Simulation summary

r²SCAN gives Ho2(C2O4)(HPO3)2·4H2O (P-1) a B/G of 1.93, a longitudinal speed of sound of 4.93 km s⁻¹, a vt of 2.73 km s⁻¹, an average speed of sound of 3.04 km s⁻¹, a TD of 418 K and a κph,min of 1.2 W m⁻¹ K⁻¹.

r²SCAN gives LaRhIrP₂ (#129) an Im ε_inter at ħω = 0.5 eV of 46, an Im ε_inter at ħω = 0.75 eV of 30, an Im ε_inter at ħω = 1 eV of 25, an Im ε_inter at ħω = 1.25 eV of 21, an Im ε_inter at ħω = 1.5 eV of 17 and an Im ε_inter at ħω = 2 eV of 15.

an NMR calculation (GIPAW in r2SCAN-L) gives Be2PF (R-3m) (element: P) a largest span Ω of the ³¹P shielding tensor of 377 ppm.

SevenNet-l3i5+D3(BJ) (machine-learned potential) predicts that ordered Rb₁.₅K₀.₅S (#115) has an average volume per atom of 37.2 Å^3/atom.

r²SCAN predicts that Yb₂Cu₄As₃ (#189) has a density of electronic states at εF of 0.45 per eV per atom.

r²SCAN predicts that monoclinic CaSi₂O₅ has an average volume per atom of 10.0 Å^3/atom. In experiments on it, the volume is 10.00 Å³/atom (diffraction).

HISS predicts that hcp aluminum (#194) (-1.6% [0001] uniaxial strain) has an average volume per atom of 16.1 Å^3/atom. Experimentally, unstrained Al (Fm-3m) has a volume of 16.60 Å³/atom (diffraction).

r2SCAN+U gives CoNb₂O₆ (cobalt niobate) (#60) a Co atomic magnetic moment μ(Co) of 2.61 Bohr magnetons.

r2SCAN+rVV10 gives melt-quenched amorphous Al-Na-O (cation ratio Al:Na = 71:29) (remark: a learned potential made the glass; this method failed its lab check; its conductivities tend to be low) a thermal conductivity (Allen-Feldman, 600 K) of 1.35 W m⁻¹ K⁻¹.

r2SCAN+U shifted to the HSE06 gap predicts that Mn₅Sb(PO₄)₆ (#1) has a calculated E_onset − Eg of 0.10 eV, an optical absorption edge at 10 μm⁻¹ (direct transitions only) of 3.19 eV, an absorption coefficient at 589 nm from direct transitions of 0.00 per μm and an ideal PCE at 0.5 μm absorber thickness (direct transitions only) of 8.1 %.

r²SCAN gives BaCaTi₂O₆ (#25) a calculated bandgap of 2.60 eV.

r²SCAN predicts that the (11-22) surface of U2Ti (P6/mmm) has a surface energy γ of 2.12 J/m^2.

r2SCAN+rVV10 gives Cs₂HgSe₂ (#55) an electron effective mass along a of 0.30 mₑ, a conduction-band effective mass along b of 0.77 mₑ and an electron effective mass along the c axis of 0.89 mₑ.

r2SCAN+rVV10 with HSE06 band edges gives P4/nmm LaCuOS(102) on F-43m AlAs(110) a hole barrier from LaCuOS into AlAs of -0.158 eV and an electron barrier from AlAs into LaCuOS of 0.718 eV.

r²SCAN predicts that Y₂Co₃Ge₅ (#72) has a heat of formation of -0.53 eV per atom.

PET-OMAD-S (machine-learned potential) predicts that In₅Te₆ (#12) ((010) plane strained biaxially by -3%) has an average volume per atom of 28.9 Å^3/atom.

r²SCAN predicts that Ag₅Bi₂F₁₂ (#12) (remark: has imaginary modes) has a most negative vibrational frequency of the lattice of -53 1/cm, a highest phonon frequency ω_max of 444 1/cm and a maximum longitudinal phonon frequency at the Gamma point of 444 1/cm.

r²SCAN predicts that the (001) surface of BaW2O6 (C2/m) has a surface energy γ of 0.83 J/m^2.

r2SCAN+rVV10 with HSE06 band edges predicts that V_Zn in ordered Cd₀.₈Zn₀.₂Te (#160) (Δμ at the growth limit of lowest defect ΔHf) has a defect formation energy ΔHD,q (q = +2, EF = EV) of 1.54 eV, a defect formation energy ΔHD,q (q = +1, EF = EV) of 2.32 eV, a defect formation energy ΔHD,q (q = 0, EF = EV) of 1.59 eV, a defect formation energy ΔHD,q (q = -1, EF = EV) of 1.74 eV and a defect formation energy ΔHD,q (q = -2, EF = EV) of 2.39 eV.

r²SCAN predicts that Rb6PaO6 (R-3) has a ρλ product along the least favorable axis of 99.8 ×10⁻¹⁶ Ω m² and a transport spin polarization Pt of -100 %.

OFR2 gives MoP (molybdenum phosphide) (#187) ((112̄0) plane strained biaxially by +2%) a density of states N(E) averaged over approximately EF ± 0.2 eV of 0.404 states/eV per atom, an average band velocity magnitude at EF of 5.990 10⁵ m/s, an isotropically averaged Drude plasma energy of 5.342 eV, a ρ0λ averaged over transport directions of 11.41 10⁻¹⁶ Ω m², a strain energy of 15.71 meV atom⁻¹ and a mean biaxial stress (tension positive) of 9.002 GPa.

r2SCAN+rVV10 predicts that ZnC₄O₄·2H₂O (#15) has a DFT (r2SCAN+rVV10) work of adhesion to the silver (111) surface of 0.36 J/m^2.

r²SCAN gives TbCoSn2 (P-1) a shear modulus of 33.2 GPa, an elastic modulus of 87.5 GPa, a Poisson's ratio ν of 0.32, a ρ of 8.56 g cm⁻³, a bulk modulus B of 78.8 GPa and a universal elastic anisotropy (AU) of 1.2.

Boltzmann equation in the hybrid HSE06 predicts that Mg₂BN₂Br (#187) (temperature: 300) has an average lattice thermal conductivity at room temperature (HSE06) of 8.4 W m⁻¹ K⁻¹, a smallest principal value of the HSE06 BTE lattice thermal conductivity tensor at room temperature of 5.12 W m⁻¹ K⁻¹, a max/min LTC anisotropy at room temperature (DFT-HSE06 + BTE) of 1.98, an average fractional linewidth Γ/ω at room temperature from the HSE06 phonon BTE of 1.96 % and a wave-like tunneling fraction of κL at room temperature from the Boltzmann transport equation with HSE06 of 2.56 %.

r²SCAN gives AlB2-type VB2 (P6/mmm) (+3% uniaxial strain along [0001], other dimensions held) (remark: without LO-TO splitting) an ω_max(Γ) of 933 1/cm.

Vashishta (force field) gives zinc-blende InP (F-43m) (+1% biaxial strain in the (110) plane) a wavenumber of the lowest-lying optical phonon at the Brillouin zone centre (negative if imaginary) of 309.1 1/cm.

r²SCAN gives La2CuZn3 (Fmmm) a dNN(Cu–Zn) of 2.60 Å and a dNN(La–Zn) of 3.18 Å.

r2SCAN+rVV10 gives Tl₃PrPm₂Te₆ (#12) a m*_DOS (electrons) of 2.1 mₑ, an effective conduction band density of states (300 K) of 7.5e+19 per cm³, an energy offset of the second conduction band from the first of 0.24 eV, a hole effective mass mh* of 0.22 mₑ, a valence-band density-of-states effective mass of 0.22 mₑ and an effective density of states at the valence band edge at room temperature of 2.5e+18 per cm³.

r2SCAN+rVV10 with HSE06 band edges predicts that the orthorhombic Si₂CN₄(100)/trigonal CaMg₂Bi₂(0001) interface has a hole barrier from Si₂CN₄ into CaMg₂Bi₂ of -3.06 eV and an electron barrier from CaMg₂Bi₂ into Si₂CN₄ of 2.14 eV.

PBEsol gives SbGaCl₆ (#5) an orientationally averaged effective hole mass (harmonic average) of 2.640 mₑ.

r²SCAN predicts that Hf₂WPd (#123) has an Im ε_inter at ħω = 3 eV of 14 and an Im ε_inter at ħω = 5 eV of 13.

HISS gives BaSrMgLaTe₄ (#10) an average volume per atom of 34.7 Å^3/atom.